DFT results

Q: What does r2SCAN+D4 give for Ag3BiS3 [R-3, No. 148]?
A: The mass density is 6.16 g/cc and the signed distance to the hull of all other phases (positive above) is 110 meV atom⁻¹.

Task: estimate the r2SCAN+U result for BaCo4GeO7 [F-43m, No. 216].
Answer: mass density 5.96 g/cc and signed distance to the hull of all other phases (positive above) 90 meV atom⁻¹

Q: What does r2SCAN+rVV10 give for rock-salt RbBr [Fm-3m]?
A: The calculated band gap is 4.86 eV.
Measurements on it find a band gap of 7.4 eV (rocksalt).

Q: What does r2SCAN+rVV10 give for Br6ClHf2 [C2/m, No. 12]?
A: The formation energy is -1.60 eV atom⁻¹.

Q: What does GGA-PBE give for zinc-blende CdS [F-43m]?
A: The calculated band gap is 1.03 eV.
Experiment gives it a band gap of 2.41 eV (cubic).

Task: estimate the PET-OMAD-S (machine-learned potential) result for AlAsIn2P2 [I-4m2, No. 119].
Answer: mean atomic volume 24.5 A^3/atom

Task: estimate the r2SCAN+U result for NaMnO2 [I41/amd].
Answer: signed distance to the hull of all other phases (positive above) 34 meV atom⁻¹

Q: What does r²SCAN give for FeNb4Si [P4/mcc, No. 124]?
A: The total magnetic moment per atom is 0.00 μB/atom.

Q: What does r2SCAN+rVV10 give for O6RbTe2Tl3 [P63/m, No. 176]?
A: The calculated band gap is 2.53 eV.

Task: estimate the HSE06@PBE result for AlBP2 [P-4m2, No. 115].
Answer: calculated band gap 1.36 eV

Q: What does GGA-PBE give for ottemannite Sn2S3 [Pnma] (+0.75% shear strain between [010] and [001])?
A: The hole effective mass mh* harmonically averaged over directions is 0.705 m₀.

Task: estimate the r2SCANh result for Li6O4 [P-3m1, No. 164].
Answer: calculated Eg (direct) 5.25 eV and mass density 2.11 g/cc

Q: What does at 0 K, r2SCAN+rVV10 give for HfO3Pb [R3c, No. 161]?
A: The largest clamped electro-optic coefficient is 13.64 pm/V, the largest product of refractive index cubed and clamped Pockels coefficient is 174.3 pm/V and the clamped n³r/ε in the optimal direction (ε parallel to the applied field) is 3.28 pm/V.

Q: What does GGA-PBE give for CaCsInSe3 [Cmcm, No. 63]?
A: The formation energy is -1.28 eV atom⁻¹.

Task: estimate the r²SCAN result for the (100) surface of La2Co [I4/mcm].
Answer: work function 2.46 eV

Task: estimate the GGA-PBE result for rock-salt CaSe [Fm-3m].
Answer: mean atomic volume 26.4 A^3/atom

Task: estimate the r2SCAN+rVV10 result for Ca4P2Te [R-3m, No. 166].
Answer: mass density 2.95 g/cc, signed distance to the hull of all other phases (positive above) 22 meV atom⁻¹ and cohesive energy of the solid 4.12 eV atom⁻¹

Task: estimate the HSE result for NaBiTi2O6 [R3].
Answer: total magnetic moment per atom 0.00 μB/atom

Q: What does DD-r2SCANH give for β-Li3O4V?
A: The calculated band gap is 7.55 eV.
Experiment gives it an optical gap of 3.87 eV (single crystal, UV-visible transmission edge).

Q: What does GGA-PBE give for Al2Ga3Sb5 [R3m, No. 160] (uniaxial strain ∥ [11-20]: +3%, transverse dimensions constant)?
A: The total energy per atom referenced to zero strain is 6.897 meV atom⁻¹ and the applied uniaxial stress (σ > 0 for tension) is 2.451 GPa.

Task: estimate the PET-MAD-S 1.6 (machine-learned potential) result for Al2CuRh [P3m1, No. 156].
Answer: min. optical phonon freq. at Γ (imag. as negative) 99.15 cm^-1

Q: What does GGA-PBEsol give for Be2CaP2 [P-3m1, No. 164]?
A: The hole effective mass mh* harmonically averaged over directions is 0.261 m₀.

Task: estimate the GGA-PBEsol result for pyrite-type RhSe2 [Pa-3, No. 205] (remark: without LO-TO splitting).
Answer: highest phonon wavenumber at q = 0 (without LO–TO splitting) 235 cm^-1

Q: What does r2SCAN+U give for F3LiMn2O [I4mm, No. 107]?
A: The maximum local magnetic moment is 4.23 Bohr magnetons, the Js is 0.00 T and the FM stabilisation energy against the most favourable competing order is -49.6 meV per magnetic atom.